| Element | Ionization potential (kJ/mol) |
|---|---|
| chlorine | 1251 |
| argon | 1521 |